La2Si2O7 (P2_1/c) | r²SCAN | G-modulus: 41.9 GPa | elastic modulus: 112 GPa | negative ratio of transverse to axial strain: 0.34 | crystallographic density D_x: 4.64 g/cm^3 | inverse volume compressibility: 111 GPa | elastic anisotropy (universal index): 2.3; vs expt.: La2Si2O7 (type G (pseudo-orthorhombic, P21/n), P21/c): density 4.71 g/cm³ (powder, X-ray density)
SnCo4S8 (F-43m) | r²SCAN | G-modulus: 40.2 GPa | elastic modulus: 104 GPa | negative ratio of transverse to axial strain: 0.29 | crystallographic density D_x: 4.39 g/cm^3 | inverse volume compressibility: 81.8 GPa | elastic anisotropy (universal index): 0.64
AlBeCuSi2S7 (P3_1) | r²SCAN | G-modulus: 27 GPa | elastic modulus: 67 GPa
CuCa2 (C2/m) | r²SCAN | G-modulus: 11.9 GPa | elastic modulus: 30.8 GPa | negative ratio of transverse to axial strain: 0.29 | crystallographic density D_x: 2.61 g/cm^3 | inverse volume compressibility: 24.7 GPa | elastic anisotropy (universal index): 0.56
InNiLa2O6 (P2_1/c) | r²SCAN+U | G-modulus: 61.5 GPa | elastic modulus: 162 GPa | negative ratio of transverse to axial strain: 0.32 | crystallographic density D_x: 7.08 g/cm^3 | inverse volume compressibility: 144 GPa | elastic anisotropy (universal index): 0.45
Hg3AsS4Cl (P6_3mc) | r²SCAN+rVV10 | G-modulus: 17 GPa | elastic modulus: 44 GPa
L11 CuPt | r²SCAN | G-modulus: 81.6 GPa | elastic modulus: 218 GPa | negative ratio of transverse to axial strain: 0.33 | crystallographic density D_x: 15.8 g/cm^3 | inverse volume compressibility: 219 GPa | elastic anisotropy (universal index): 0.87; vs expt.: CuPt (hongshiite, R-3m): density 15.75 g/cm³
Fe6Ni5Rh (Cmmm) | r²SCAN | G-modulus: 73.1 GPa | elastic modulus: 195 GPa | negative ratio of transverse to axial strain: 0.33 | crystallographic density D_x: 8.78 g/cm^3 | inverse volume compressibility: 194 GPa | elastic anisotropy (universal index): 1.7
InPd2Mg2 (P4/mbm) | r²SCAN | G-modulus: 27.2 GPa | elastic modulus: 74.0 GPa | negative ratio of transverse to axial strain: 0.36 | crystallographic density D_x: 7.00 g/cm^3 | inverse volume compressibility: 82.6 GPa | elastic anisotropy (universal index): 1.9
WZnN2 (P6_3/mmc) | r²SCAN | G-modulus: 126 GPa | elastic modulus: 330 GPa
K2MgBr4 (Cmmm) | r²SCAN+rVV10 | G-modulus: 9 GPa | elastic modulus: 23 GPa
ZnMg8N6 (P6_3/mcm) | r²SCAN | G-modulus: 78.6 GPa | elastic modulus: 194 GPa | negative ratio of transverse to axial strain: 0.23 | crystallographic density D_x: 3.07 g/cm^3 | inverse volume compressibility: 120 GPa | elastic anisotropy (universal index): 0.12
ErIrSi (Pnma) | r²SCAN | G-modulus: 85.4 GPa | elastic modulus: 218 GPa | negative ratio of transverse to axial strain: 0.28 | crystallographic density D_x: 12.3 g/cm^3 | inverse volume compressibility: 162 GPa | elastic anisotropy (universal index): 0.49
HfO2 (Pmn2_1) | r²SCAN | G-modulus: 103 GPa | elastic modulus: 271 GPa; vs expt.: HfO2 (P21/c): shear modulus 109.2 GPa (powder, sonic resonance at room temperature); HfO2 (monoclinic, P21/c): Young's modulus 240 GPa (298 K)
Sr2Rh2Ga (C2/c) | r²SCAN | G-modulus: 27.5 GPa | elastic modulus: 72.6 GPa | negative ratio of transverse to axial strain: 0.32 | crystallographic density D_x: 6.52 g/cm^3 | inverse volume compressibility: 66.7 GPa | elastic anisotropy (universal index): 0.32
SnZnSr (P6_3/mmc) | r²SCAN | G-modulus: 33.6 GPa | elastic modulus: 80.0 GPa | negative ratio of transverse to axial strain: 0.19 | crystallographic density D_x: 5.33 g/cm^3 | inverse volume compressibility: 40.5 GPa | elastic anisotropy (universal index): 0.57
ErCo3Si2 (Imma) | r²SCAN | G-modulus: 121 GPa | elastic modulus: 299 GPa | negative ratio of transverse to axial strain: 0.23 | crystallographic density D_x: 8.46 g/cm^3 | inverse volume compressibility: 187 GPa | elastic anisotropy (universal index): 0.06
CaS2 (I4/mcm) | r²SCAN | G-modulus: 37.9 GPa | elastic modulus: 94.0 GPa | negative ratio of transverse to axial strain: 0.24 | crystallographic density D_x: 2.75 g/cm^3 | inverse volume compressibility: 59.5 GPa | elastic anisotropy (universal index): 1.4
CaSr3O4 (Pm-3m) | r²SCAN | G-modulus: 63.7 GPa | elastic modulus: 157 GPa | negative ratio of transverse to axial strain: 0.23 | crystallographic density D_x: 4.64 g/cm^3 | inverse volume compressibility: 98.1 GPa | elastic anisotropy (universal index): 0.03
CdC4N2H14Cl4 (P2_1/c) | r²SCAN+D4 | G-modulus: 8 GPa | elastic modulus: 21 GPa
Sc17CO6N10 (C2/m) | GGA-PBEsol | G-modulus: 154 GPa | elastic modulus: 369 GPa
Sn3P4O14 (P-1) | r²SCAN+rVV10 | G-modulus: 31.1 GPa | elastic modulus: 76.4 GPa | negative ratio of transverse to axial strain: 0.23 | crystallographic density D_x: 3.68 g/cm^3 | inverse volume compressibility: 43.9 GPa | elastic anisotropy (universal index): 0.93
Tb3GaO6 (Cmc21) | r²SCAN | G-modulus: 67.9 GPa | elastic modulus: 178 GPa | negative ratio of transverse to axial strain: 0.31 | crystallographic density D_x: 7.95 g/cm^3 | inverse volume compressibility: 153 GPa | elastic anisotropy (universal index): 0.35
RhLaAs (P6_3/mmc) | r²SCAN | G-modulus: 27.1 GPa | elastic modulus: 75.0 GPa | negative ratio of transverse to axial strain: 0.39 | crystallographic density D_x: 7.96 g/cm^3 | inverse volume compressibility: 105 GPa | elastic anisotropy (universal index): 1.1
Sc2Se3 (C2/m) | r²SCAN | G-modulus: 36.5 GPa | elastic modulus: 88.8 GPa | negative ratio of transverse to axial strain: 0.22 | crystallographic density D_x: 4.49 g/cm^3 | inverse volume compressibility: 52.2 GPa | elastic anisotropy (universal index): 0.10; vs expt.: Sc2Se3 (Sc2S3 type, orthorhombic, Fddd): density 4.55 g/cm³ (298 K)
Cu2YCa (Amm2) | r²SCAN | G-modulus: 15.9 GPa | elastic modulus: 43.3 GPa | negative ratio of transverse to axial strain: 0.36 | crystallographic density D_x: 4.75 g/cm^3 | inverse volume compressibility: 49.4 GPa | elastic anisotropy (universal index): 2.0
KAl2(PO4)2(OH)·4H2O (Pba2) | r²SCAN+rVV10 | G-modulus: 40.1 GPa | elastic modulus: 98.6 GPa | negative ratio of transverse to axial strain: 0.23 | crystallographic density D_x: 2.51 g/cm^3 | inverse volume compressibility: 59.2 GPa | elastic anisotropy (universal index): 0.35; vs expt.: density 2.45 g/cm³ (minyulite)
MnBi4S7 (C2/m) | r²SCAN | G-modulus: 22.6 GPa | elastic modulus: 56.5 GPa | negative ratio of transverse to axial strain: 0.25 | crystallographic density D_x: 6.21 g/cm^3 | inverse volume compressibility: 36.5 GPa | elastic anisotropy (universal index): 1.2
Pt4LaCa3 (P4/mmm) | r²SCAN | G-modulus: 30.9 GPa | elastic modulus: 82.3 GPa | negative ratio of transverse to axial strain: 0.33 | crystallographic density D_x: 9.92 g/cm^3 | inverse volume compressibility: 81.0 GPa | elastic anisotropy (universal index): 0.01
ScRhZn11 (C2/m) | r²SCAN | G-modulus: 48.6 GPa | elastic modulus: 126 GPa | negative ratio of transverse to axial strain: 0.30 | crystallographic density D_x: 7.50 g/cm^3 | inverse volume compressibility: 106 GPa | elastic anisotropy (universal index): 0.48
Tl18ZnNa14K6 (Pm-3) | r²SCAN | G-modulus: 14.3 GPa | elastic modulus: 34.3 GPa | negative ratio of transverse to axial strain: 0.20 | crystallographic density D_x: 6.04 g/cm^3 | inverse volume compressibility: 19.1 GPa | elastic anisotropy (universal index): 0.03
SrNi2(AsO4)2 (R-3) | r²SCAN+U | G-modulus: 45.6 GPa | elastic modulus: 113 GPa | negative ratio of transverse to axial strain: 0.24 | crystallographic density D_x: 5.11 g/cm^3 | inverse volume compressibility: 60.0 GPa | elastic anisotropy (universal index): 1.2